DFT results

We ran r²SCAN on NaNdSiS4 in P21/m and found that its E_f is -1.6 eV atom⁻¹.
As measured, GdPt (Pnma) has a saturation moment per atom of 3.35 μB (polycrystal, 4.2 K, spontaneous magnetization). When GdPt in Pnma is calculated with r²SCANh, the magnetization M is 3.6 μ_B/atom.
When the Vac_Bi defect in Al2BiSb in I-42d is calculated with r²SCAN+rVV10 with HSE06 band edges (remark: further charges may be stable), the ZPL energy for hole capture by the -3 charge state is 0.64 eV, the relaxation energy for hole capture in charge state -3 is 0.05 eV, the E_em (radiative h⁺ capture, initial charge -3) is 0.59 eV and the spectral width of the emission at T = 300 K (h⁺ capture, initial q = -3) is 0.12 eV.
We ran HSE06 on LaZn4Pd in F-43m and found that its density of states within about 0.2 eV of the Fermi energy is 0.536 states/eV per atom.